Table 9. Atomic electron affinity of some elements
Element	EA (eV)
H	0.75
He	unbound
Li	0.62
Be	unbound